monoclinic lithium magnesium borate (LiMgBO₃) (C2/c)
functional: DFT (r2SCAN)
enthalpy of formation: -2.71 eV per atom

tetragonal Ni₂LiF₅ (I4₁/amd)
functional: r2SCAN+U
max. AM spin splitting: 0.38 eV
mean altermagnetic band splitting: 0.074 eV
energy gain of the most stable altermagnetic configuration over the lowest non-altermagnetic one: 1.8 meV per magnetic atom

3R-gallium(II) selenide, nanosheet, 2 layers
functional: MACE-MPA-0+D3(BJ) (machine-learned potential)
energy of cleavage: 0.34 J/m²

hexagonal Mo₃VN₄ (P6₃mc)
functional: DFT-PBE
calculated band gap: 0.00 eV

rhombohedral NiMnSb (R3̄m)
functional: DFT (r2SCAN)
maximum local magnetic moment: 4.00 μ_B
magnetisation μ0M: 0.95 T
magnitude of the spin polarisation P at the Fermi energy: 39 %
min(E_non-FM) − EFM: 63 meV per magnetic atom
experiment: NiMnSb (C1_b half-Heusler, F-43m): saturation magnetisation = 0.842 T; NiMnSb (half-Heusler, F-43m): ordered moment = 3.85 μB (for Mn, spin moment only, XMCD sum rules)

rock-salt barium selenide (Fm3̄m), +0.75% biaxial strain in the (001) plane
functional: DFT-PBEsol
compression modulus: 38 GPa
experiment: BaSe (Fm-3m): bulk modulus = 43 GPa (high-pressure x-ray diffraction)

zinc-blende boron phosphide (F4̄3m)
functional: DFT (r2SCAN)
remark: doubtful: it includes the strain energy of another functional's geometry
enthalpy of formation: -0.48 eV per atom
experiment: formation enthalpy = -115 kJ/mol (from β-rhombohedral boron and white phosphorus, at 298 K, by fluorine combustion calorimetry)

nitratine (sodium nitrate)
functional: HSE06@PBE
calculated band gap: 5.22 eV

MoSe2, sheet, two layers, turned 180°, Se over Se
functional: DFT-PBE
CBM depth below vacuum: 3.89 eV

Ca3AsN (Pm-3m)
functional: DFT (r2SCAN)
static dielectric constant ε0: 31.4

orthorhombic TaBS (Cmcm)
functional: r2SCAN+rVV10
density ρ: 9.10 g/cm3
energy relative to the most stable decomposition products: 404 meV/atom
cohesive energy: 6.54 eV per atom
electronic density of states at the Fermi level N(EF): 0.38 per eV per atom

cubic NiMgSrH₄ (P2₁3)
functional: DFT (r2SCAN)
enthalpy of formation: -0.49 eV per atom

tetragonal Ag₂Pd₂Lu₃La₂ (I4/mmm), element: La
functional: r2SCAN, harmonic
single-axis r.m.s. atomic displacement √⟨u²⟩ of La at T = 298 K (r2SCAN meta-GGA): 0.151 Å

tetragonal RuNaP (P4/nmm)
functional: DFT (r2SCAN)
compression modulus: 75 GPa

Ba3Sn2O7 (I4/mmm)
functional: DFT (r2SCAN)
me*: 0.39 m0

cubic CdBa (Pm3̄m)
functional: DFT (r2SCAN)
ρ(300 K): 26.6 micro-ohm cm